Computed values

| formula | space group | system | theory | remark | result | experiment |
|---|---|---|---|---|---|---|
| NaAgPuBr6 (sodium silver plutonium bromide) | P-31c | - | r²SCAN+U | - | EFG tensor eigenvalue V_zz for Br 15.4 ×10²¹ V/m²; asymmetry parameter η of the Br EFG tensor 0.73; Br quadrupolar coupling magnitude 115 MHz; highest NQR transition frequency for Br 62.4 MHz | - |
| amorphous Se40Ge29Te17In14 | - | - | r²SCAN+rVV10 | a learned potential made the glass; its conductivities tend to be high | amorphous limit of thermal conductivity (Cahill–Pohl) at room temperature 0.31 W/mK; Cahill–Pohl κ_min in the high-temperature limit 0.32 W/mK; longitudinal sound velocity v_l 2.58 km/s; shear wave speed 1.43 km/s | - |
| Sn2Mg2P3As | C2 | - | DFT (PBEsol) | doubtful | static ε_r 12.6 | - |
| Zn4CdTe4Se(152) | Imm2 | top layer Zn4Te4, then CdSe, from the bulk band edges | hybrid DFT (HSE06) | - | surface ionization potential (IP) 5.69 eV | - |
| Bi3S4Cl | P21/m | - | an optimally tuned hybrid (PBE-based, with a spin-orbit correction) | - | theoretical direct–fundamental bandgap difference (optimally tuned hybrid functional) 0.03 eV | - |
| Cr2FeN | Cmcm | - | DFT (r2SCAN) | - | EFG tensor eigenvalue V_zz for N 0.74 ×10²¹ V/m²; asymmetry parameter η of the N EFG tensor 0.80; N quadrupolar coupling magnitude 0.365 MHz; highest NQR transition frequency for N 0.347 MHz | - |
| cubic V4GaS8 | - | - | HSE06+D3 | - | mean atomic volume 17.3 A^3/atom | volume 17.34 Å³/atom (diffraction) |
| Hf5O2S8 | C2/m | - | r²SCAN+rVV10 | - | magnetic moment 0.00 μB per atom | - |